Calculated properties

quadruple perovskite CaCu$_{3}$Mn$_{4}$O$_{12}$ (Im$\bar{3}$, no. 204) | r2SCAN+U | field gradient's asymmetry (Mn): 0.00 | quadrupole coupling size (Mn): 9.02 MHz | highest NQR line (Mn): 2.71 MHz | field gradient Vzz (O): -9.60 ×10²¹ V/m² | field gradient's asymmetry (O): 0.66 | quadrupole coupling size (O): 5.94 MHz
trigonal HfZnP (P3m1, no. 156) | r2SCAN+rVV10 | volume: 17 Å³ per atom
WMn2Ga (Fm-3m) | hybrid DFT (HSE06) | volume: 15 Å³ per atom
baddeleyite-type titania (P2$_{1}$/c, no. 14), at 600 K | DFT (r2SCAN) | frequency below which heat is carried in 100 nm grains (50%): 152 cm-1 | frequency below which heat is carried in 100 nm grains (90%): 429 cm-1
hexagonal Zr$_{5}$MnSb$_{3}$ (P$\bar{6}$2m, no. 189), (0001) facet, top layer a half layer of Zr, then Zr$_{3}$Sb$_{3}$ | DFT (r2SCAN) | work function: 3.2 eV
monoclinic Ni$_{5}$O$_{8}$ (C2/m, no. 12) | r2SCAN+U | isochoric specific heat at 298 K: 0.533 J/(g K)
monoclinic ZrTi$_{2}$Pt$_{2}$NiGe$_{3}$ (Cm, no. 8) | PET-OMat-S+D3(BJ) (machine-learned potential) | volume: 17 Å³ per atom
Li3FeF6 (Pna21) | r2SCAN+U | effective density of valence states at 300 K: 1.3e+21 per cm³ | distance to the next valence band of its spin: 0.00 eV | distance to the valence top of the other spin: 0.74 eV
hexagonal Zr$_{3}$Ni$_{2}$PtAl$_{3}$ (P$\bar{6}$2m, no. 189) | DFT (r2SCAN) | unscreened plasma energy of free electrons: 3.20 eV | least unscreened plasma energy over polarisations: 2.45 eV | lowest plasmon: 16.23 eV | sunlight absorbed by an opaque piece: 43 % | daylight through a 10 nm film: 21 % | width of hyperbolic range: 0.00 eV
CsTlSeO4 (I-4) | r2SCAN+rVV10 | nearest neighbours (Se–O): 1.65 Å | nearest neighbours (Tl–O): 2.67 Å | nearest neighbours (Cs–O): 2.99 Å
orthorhombic silicon disulfide (Ibam, no. 72) | evGW0 | computed band gap: 5.0 eV
P-3m1 TiS2(0001) on P-3c1 Mg4Ta2O9(0001) | r2SCAN+rVV10 | work of separation: 0.44 J/m² | shortest distance across: 2.69 Å | interface dipole: 0.47 eV
triclinic C$_{10}$H$_{10}$N$_{4}$PtS$_{4}$ (P$\bar{1}$, no. 2) | r2SCAN+rVV10 | cohesive energy with spin-orbit coupling: 4.72 eV/atom
TiNb2Se6 (C2/m) | r2SCAN+rVV10 | electrons per atom (filled shells, Ti 3d): 2.7 | band centre from the Fermi level (filled shells, Ti 3d): -2.95 eV | electrons per atom (filled shells, Nb 4d): 4.1 | electrons per atom (filled shells, Se 4p): 4.4 | band centre from the Fermi level (filled shells, Se 4p): -3.34 eV
rhombohedral SnSb$_{2}$Te (R$\bar{3}$m, no. 166) | r2SCAN+rVV10 | net moment: 0.0 μB per atom
hexagonal V$_{4}$N$_{2}$AsSb (P$\bar{6}$m2, no. 187) | DFT (PBEsol) | lowest optical phonon at the zone centre (negative if imaginary): 87.60 cm⁻¹ | resistivity from phonons at 300 K (in the basal plane): 68.77 μΩ cm | resistivity from phonons at 300 K (along c): 66.19 μΩ cm | electron-phonon coupling constant λ: 0.829 | electrons' mean free path at 300 K: 1.776 nm
trigonal zinc(II) sulfide (ZnS) (P3m1, no. 156), Na substituting for Zn (NaZn) (site 2 of 8), 1 in 24 | r2SCAN+D3(BJ)-ATM | computed widest gap near the Fermi level: 2.636 eV | computed gap between filled and empty levels: 0.000 eV [measured: undoped ZnS (β (cubic)): band gap 3.6 eV (direct)]
orthorhombic FeCo$_{5}$ (Cmmm, no. 65) | EAM (force field) | bulk modulus: 167 GPa
trigonal TlCdBiCl$_{6}$ (P312, no. 149) | AM05 (remark: doubtful: it includes the strain energy of another functional's geometry) | energy of formation: -1.0 eV per atom
hexagonal Co$_{7}$Pd (P$\bar{6}$m2, no. 187), +1% biaxial strain in the (10-10) plane, other dimensions held | TM | net moment: 1.5 μB per atom
tetragonal europium vanadate (EuVO$_{4}$) (I4$_{1}$/amd, no. 141) | r2SCAN0 | energy of formation: -3.0 eV per atom
orthorhombic Ca$_{2}$Y$_{2}$AgAuTe$_{6}$ (Amm2, no. 38) | DFT (r2SCAN) (remark: doubtful) | mean electronic relative permittivity: 8.964 | long-wavelength refractive index (mean over directions): 2.994
rhombohedral Ti$_{4}$C$_{3}$Bi (R$\bar{3}$m, no. 166) | PET-OMAD-S (machine-learned potential) (remark: without LO-TO splitting) | top optical phonon: 654 cm⁻¹
tetragonal CoRh$_{9}$Ir$_{2}$ (P4/mmm, no. 123) | DFT (r2SCAN) | plasma frequency: 5.53 eV | rms Fermi velocity: 4.05 ×10⁵ m/s | resistivity times mean free path: 7.17 ×10⁻¹⁶ Ω m² | lowest plasma frequency: 3.68 eV | highest plasma frequency: 6.25 eV | resistivity times mean free path along best axis: 5.80 ×10⁻¹⁶ Ω m²
rhombohedral YWN$_{3}$ (R3c, no. 161), -3% uniaxial strain along [11-20] | DFT (PBEsol) | computed smallest direct gap: 1.443 eV
monoclinic rubidium iron pyrophosphate (RbFeP$_{2}$O$_{7}$) (P2$_{1}$/c, no. 14) | r2SCAN+U | computed least direct gap: 2.86 eV
glassy Si:H (9 at.% H, mass density 2.364 g cm⁻³) | r2SCAN+rVV10 (remark: a learned potential made the glass) | pressure: 3.6 GPa
orthorhombic Hf$_{4}$NbRh$_{3}$ (Pmmm, no. 47) | DFT (r2SCAN) | field gradient Vzz (Nb): -8.44 ×10²¹ V/m² | field gradient's asymmetry (Nb): 0.29 | quadrupole coupling size (Nb): 65.3 MHz | highest NQR line (Nb): 10.8 MHz
rock-salt thallous chloride, -2% biaxial strain in the (110) plane | DFT (PBEsol) | volume: 31 Å³ per atom [measured: unstrained TlCl (Pm-3m): volume 29.68 Å³/atom (diffraction)]
δ-WN (P-6m2), +1% biaxial strain in the (10-10) plane | DFT (r2SCAN) | lattice constant c: 2.923 Å | density: 15.92 g/cm³ | mean distance to the nearest neighbour: 2.196 Å | shortest distance from W to its first shell of neighbours: 2.196 Å | longest distance from W to its first shell of neighbours: 2.207 Å | strain normal to the (10-10) plane: -0.661 % [measured: unstrained WN (P-6m2): a = 2.89, c = 2.83 Å (diffraction); unstrained WN (hexagonal, P-6m2): density 15.94 g/cm³]
AgIn2Po3At (Cm) | r2SCAN+rVV10 | energy of formation: -0.2 eV per atom
hexagonal ZrTi$_{6}$Sb$_{6}$ (P6/mmm, no. 191), (10$\bar{1}$1) facet, 12.9 Å film | hybrid DFT (HSE06) | density of states within about 0.2 eV of the Fermi level: 0.467 states/eV per atom